Formula & Symmetry & System & Method & Remark & Atomic volume [Å3/atom] & observed \\
\hline
YAgOSe & P4/nmm & - & r2SCAN & - & 18.3 & - \\
CaHfZrIr2 & I-4m2 & - & r2SCAN+SOC & - & 22.1 & - \\
HfGe$_{7}$Si$_{4}$Se$_{24}$ & #1 & - & r2SCAN+rVV10 & - & 26.9 & - \\
HfMn$_{2}$ & #194 & - & r2SCAN & - & 15.8 & volume = 14.79 Å³/atom (diffraction) \\
ScGe & #11 & - & HSE06 & - & 19.0 & - \\
Hf$_{2}$CrAl$_{3}$ & #194 & - & r2SCAN & - & 17.2 & - \\
Hf$_{3}$Ni$_{12}$Zn & #123 & - & r2SCAN & - & 12.2 & - \\
Cs$_{2}$Gd$_{7}$SiCl$_{18}$ & #148 & - & r2SCAN+rVV10 & - & 29.0 & - \\
cubic AlN & #216 & pressure: 12 GPa & PBEsol & - & 10.0 & AlN (P63mc) at ambient pressure: volume = 10.43 Å³/atom (diffraction) \\
Sr2RuS4 & I4/mmm & at 4 GPa & revTPSS & - & 21.6 & - \\
TaTi$_{3}$Sb$_{2}$P$_{2}$ & #156 & - & PET-OMat-S (machine-learned potential) & - & 18.3 & - \\
Hf$_{2}$TiVO$_{8}$ & #71 & - & PBEsol & - & 11.2 & - \\
Sr$_{2}$PtGa$_{2}$ & #12 & - & r2SCAN & - & 26.8 & - \\
Ti2Pd2Sn & Cmcm & - & r2SCAN & - & 16.6 & - \\
ordered Mg$_{0.2}$Zn$_{0.8}$S & #160 & - & r2SCAN & - & 20.2 & - \\
Cs$_{2}$Pu$_{2}$Cl$_{7}$ & #65 & - & r2SCAN+U & - & 34.3 & - \\
Ba$_{3}$GaBi$_{3}$PF$_{2}$ & #28 & - & r2SCAN+rVV10 & - & 29.4 & - \\
Ca$_{4}$Cu$_{2}$SO$_{5}$ & #12 & - & r2SCAN & - & 15.0 & - \\
ZnNiGeO4 & P4122 & - & r2SCAN+U & - & 10.2 & - \\
RuVO$_{4}$ & #113 & - & r2SCANh & - & 10.1 & - \\
Sc$_{3}$GaO & #194 & - & r2SCAN+D3(BJ) & - & 16.3 & - \\
Mg$_{6}$BeSe$_{3}$Te$_{4}$ & #160 & - & HSE06 & - & 28.8 & - \\
ordered Mg$_{0.8}$Cd$_{0.2}$Te & #156 & - & PBEsol & - & 33.6 & - \\
Co$_{4}$AgTi$_{5}$ & #123 & - & r2SCAN & doubtful & 14.1 & - \\
Y$_{3}$ZrN$_{4}$ & #65 & - & PET-OMat-S (machine-learned potential) & - & 13.9 & - \\
V$_{3}$PtB$_{4}$ & #47 & - & r2SCAN & - & 9.4 & - \\
CuGaSeS & #24 & - & r2SCAN & - & 20.1 & - \\
ordered Hf$_{0.875}$Zr$_{0.125}$O$_{2}$ & #1 & - & r2SCAN & - & 11.2 & - \\
TiCoSi & #129 & pressure: 5 GPa & SevenNet-l3i5 (machine-learned potential) & - & 12.9 & - \\
Cd$_{2}$Zn$_{4}$S$_{5}$Se & #160 & - & PBE0 & - & 22.2 & - \\
Cu$_{2}$InAlSe$_{4}$ & #82 & - & PBEsol+D3 & - & 22.1 & - \\
SnBrCl & Pnma & - & r2SCAN+rVV10 & - & 28.4 & - \\